According to r2SCAN, Nb2 Ni2 Ru1 (P4/mbm) has an energy above hull of 72 meV/atom, a cohesive energy of 5.91 eV/atom, a states at Fermi level of 0.62 per eV per atom, an unenhanced Sommerfeld coefficient of 7.25 mJ/(mol K²) and a density of 9.55 g/cm³. At the r2SCAN level, Ag2 Al3 La1 (P6/mmm) shows an entropy at 298.15 K of 204.84 J/(mol K). At the r2SCAN level, Co2 La2 Sn1 (Cmmm) shows an energy above hull of 135 meV/atom, a cohesive energy of 4.44 eV/atom, a states at Fermi level of 0.62 per eV per atom, an unenhanced Sommerfeld coefficient of 7.30 mJ/(mol K²), a density of 7.19 g/cm³ and a formation energy with spin-orbit coupling of -0.326 eV/atom. According to r2SCAN+U, Mn7 O48 P12 V1 (P1) has an energy above hull of 72 meV/atom, a states at Fermi level of 0.31 per eV per atom, an unenhanced Sommerfeld coefficient of 50.3 mJ/(mol K²) and a density of 3.37 g/cm³. At the PBEsol+DMFT level, TaCr2C2N (Amm2) shows an electronic heat capacity coefficient γ of 4.506 mJ/(mol K²). At the r2SCAN level, Al2 Ba3 Si3 (Cmcm) shows an energy above hull of 54 meV/atom, a cohesive energy of 3.84 eV/atom, a states at Fermi level of 0.20 per eV per atom, an unenhanced Sommerfeld coefficient of 3.68 mJ/(mol K²) and a density of 4.04 g/cm³. At the r2SCAN+rVV10 level, Sr11P10 (I4/mmm) shows an energy above hull of 67 meV/atom, a cohesive energy of 3.92 eV/atom, a states at Fermi level of 0.31 per eV per atom, an unenhanced Sommerfeld coefficient of 15.5 mJ/(mol K²) and a density of 3.82 g/cm³. At the r2SCAN level, Ta4 Ti2 W3 (P-3m1) shows an energy above hull of 47 meV/atom, a cohesive energy of 7.26 eV/atom, a states at Fermi level of 0.88 per eV per atom, an unenhanced Sommerfeld coefficient of 18.72 mJ/(mol K²), a density of 14.95 g/cm³ and a formation energy with spin-orbit coupling of -0.025 eV/atom. According to r2SCAN+U+rVV10, F6 Fe1 Hg3 O2 (R-3m) has an energy above hull of 65 meV/atom, a states at Fermi level of 0.38 per eV per atom, an unenhanced Sommerfeld coefficient of 10.9 mJ/(mol K²), a density of 8.17 g/cm³ and a formation energy with spin-orbit coupling of -1.562 eV/atom. At the r2SCAN+U level, Co1 Cu1 Na1 O4 (P2/m) shows a states at Fermi level of 0.41 per eV per atom, an unenhanced Sommerfeld coefficient of 6.79 mJ/(mol K²) and a density of 4.62 g/cm³. At the r2SCAN level, ordered EuCd$_{0.5}$Zn$_{0.5}$ (P4/mmm) shows an energy above hull of 2 meV/atom, a cohesive energy of 2.07 eV/atom, a states at Fermi level of 0.69 per eV per atom, an unenhanced Sommerfeld coefficient of 3.24 mJ/(mol K²) and a density of 7.22 g/cm³. In the lab, TaSe2 (P63/mmc) shows a Sommerfeld coefficient of 4.5 mJ/(mol K²) (with the Fermi surface partly gapped by charge-density waves, from the heat capacity). In the lab, TaSe2 (α) shows a density of 8.6 g/cm³. According to r2SCAN+rVV10, TaSe2 (R-3m) has an energy above hull of 31 meV/atom, a cohesive energy of 5.49 eV/atom, a states at Fermi level of 0.54 per eV per atom, an unenhanced Sommerfeld coefficient of 3.81 mJ/(mol K²), a density of 8.41 g/cm³ and a formation energy with spin-orbit coupling of -0.903 eV/atom. At the r2SCAN level, Ir1 Rh1 Sr2 Zn6 (R-3m) shows an energy above hull of 0.0 meV/atom, a cohesive energy of 2.88 eV/atom, a states at Fermi level of 0.31 per eV per atom, an unenhanced Sommerfeld coefficient of 7.2 mJ/(mol K²), a density of 6.73 g/cm³ and a formation energy with spin-orbit coupling of -0.375 eV/atom. Experimentally, MgO (Fm-3m) has a standard entropy of 26.95 J/(mol K) (298 K, microcrystal). At the r2SCAN level, wurtzite MgO (P6$_3$mc) shows a vibrational entropy (50 K) of 0.8 J/(mol K), a vibrational entropy (100 K) of 4.6 J/(mol K), a vibrational entropy (200 K) of 16.6 J/(mol K), a vibrational entropy (298 K) of 29.2 J/(mol K), a vibrational entropy (600 K) of 58.2 J/(mol K) and a vibrational entropy (1000 K) of 82.4 J/(mol K). According to r2SCAN, ordered Zr$_{0.5}$Ti$_{0.5}$Rh (Cmcm) has an energy above hull of 0.0 meV/atom, a cohesive energy of 6.19 eV/atom, a states at Fermi level of 0.49 per eV per atom, an unenhanced Sommerfeld coefficient of 2.32 mJ/(mol K²) and a density of 8.69 g/cm³. At the PET-MAD, harmonic, at constant volume, on a structure that the potential relaxed and DFT didn't level, Sr2YSnN3 (C2/m) shows a harmonic heat capacity at 298 K by a learned potential of 151.2 J/(mol K). According to r2SCAN, Al1 In2 Ir2 Pd1 Zr3 (Amm2) has an energy above hull of 0.0 meV/atom, a cohesive energy of 5.71 eV/atom, a states at Fermi level of 0.32 per eV per atom, an unenhanced Sommerfeld coefficient of 6.84 mJ/(mol K²), a density of 10.17 g/cm³ and a formation energy with spin-orbit coupling of -0.844 eV/atom. At the r2SCAN level, Cu2 Fe1 Se4 Si1 (I-42m) shows a vibrational entropy (50 K) of 35.2 J/(mol K), a vibrational entropy (100 K) of 100.0 J/(mol K), a vibrational entropy (200 K) of 204.0 J/(mol K), a vibrational entropy (298 K) of 275.2 J/(mol K), a vibrational entropy (600 K) of 408.8 J/(mol K) and a vibrational entropy (1000 K) of 509.6 J/(mol K). According to r2SCAN+rVV10, In$_{0.55}$Zn$_{0.24}$Sn$_{0.21}$O$_x$ glass (remark: a learned potential made the glass) has a vibrational entropy at 300 K of 2.67 k_B per atom and a zero-point energy of 61.3 meV/atom. According to r2SCAN, Al6 In1 Zn12 (R-3m) has an energy above hull of 107 meV/atom, a cohesive energy of 2.08 eV/atom, a states at Fermi level of 0.35 per eV per atom, an unenhanced Sommerfeld coefficient of 15.4 mJ/(mol K²) and a density of 5.46 g/cm³. According to r2SCAN, In3 Mg1 Zr2 (Cmmm) has an energy above hull of 0.0 meV/atom, a cohesive energy of 3.78 eV/atom, a states at Fermi level of 0.39 per eV per atom, an unenhanced Sommerfeld coefficient of 5.52 mJ/(mol K²) and a density of 7.01 g/cm³. At the r2SCAN level, Ni5 Te1 (C2/m) shows an energy above hull of 156 meV/atom, a cohesive energy of 4.17 eV/atom, a states at Fermi level of 0.93 per eV per atom, an unenhanced Sommerfeld coefficient of 13.14 mJ/(mol K²), a density of 9.77 g/cm³ and a formation energy with spin-orbit coupling of 0.094 eV/atom. According to r2SCAN, Fe1 Mn3 Nb4 (Pmmm) has a cohesive energy of 4.97 eV/atom, a states at Fermi level of 0.49 per eV per atom, an unenhanced Sommerfeld coefficient of 9.20 mJ/(mol K²) and a density of 8.61 g/cm³. According to PBEsol+DMFT, W2MoCo3 (Pmm2) (at 1.5 GPa) has an electronic heat capacity coefficient γ of 20.238 mJ/(mol K²).